DFT results

1. Rb2K2F5 in No. 64: r²SCAN field gradient Vzz (Rb) -7.31 ×10²¹ V/m², field gradient's asymmetry (Rb) 0.49, quadrupole coupling size (Rb) 23.6 MHz, highest NQR line (Rb) 12.3 MHz, field gradient Vzz (K) -1.43 ×10²¹ V/m², field gradient's asymmetry (K) 0.08
2. Zr6SiSb2(10-10) surface in No. 189, 19.5 Å film: optPBE-vdW calculated band gap 0.00 eV
3. RbSnClF2 in No. 8: r2SCAN+rVV10 mean electron mass 0.74 electron masses
4. dolomite-type SrMg(CO3)2: r²SCAN electronic permittivity 2.61, ionic permittivity 6.12, refractive index 1.62, birefringence 0.166, reflectance below the gap 0.056, electronic polarisability 9.57 Å³ per formula unit
5. MgZn3O4 in No. 215: DFT-LDA calculated band gap 1.38 eV [experimental value: MgZn3O4 (alloy, P63mc): band gap = 3.83 eV (film, optical absorption)]
6. CsNa(ClO3)2 in No. 15: r²SCAN electron mass (at 4° from the normal to the bc plane) 1.8 m_e, electron mass (along b) 2.1 m_e, electron mass (at 4° from c) 3.0 m_e
7. Rb2Cu2HfTe4 in No. 21: r2SCAN+rVV10 shifted to the HSE06 gap calculated onset above band gap 0.44 eV, onset of direct absorption at 10 per μm 2.78 eV, direct absorption at 589 nm 0.00 per μm, efficiency of an ideal solar cell 0.5 μm thick by direct absorption 11.8 %
8. LuAl3C3 in P63/mmc, holes: r2SCAN+SOC (remark: The undoped crystal's own electrons and holes change the coefficient by 10 μV/K or more up to 10¹⁹ per cm³ at 600 K and up to 10²⁰ at 900 K, and the second set's often at heavier doping and lower temperature too. Those values, of which some even have their sign reversed, hang on the gap, and on giving electrons and holes the same relaxation time. r2SCAN usually makes a gap too narrow. HSE06 gives these bands a gap of 0.70 eV) Seebeck coefficient at 300 K (doping 1e+18 per cm³) 400 μV/K, Seebeck coefficient at 300 K (doping 1e+19 per cm³) 216 μV/K, Seebeck coefficient at 300 K (doping 1e+20 per cm³) 72 μV/K
9. HfTa2Sn in No. 11: r²SCAN nearest neighbours (Ta–Ta) 2.85 Å, nearest neighbours (Ta–Sn) 2.86 Å, nearest neighbours (Hf–Sn) 2.91 Å
10. Sc6AsSe2S3 in No. 12: r²SCAN interband ε2 (3 eV) 4.0, interband ε2 (5 eV) 6.5
11. SrPtGeO6 in P-31c: r²SCAN electrons per atom (filled shells, O 2p) 4.9, band centre from the valence band top (filled shells, O 2p) -2.95 eV
12. Ru3Ni2Al5 in No. 10, +1.5% biaxial strain in the (001) plane: LAK density of states within about 0.2 eV of the Fermi level 0.223 states/eV per atom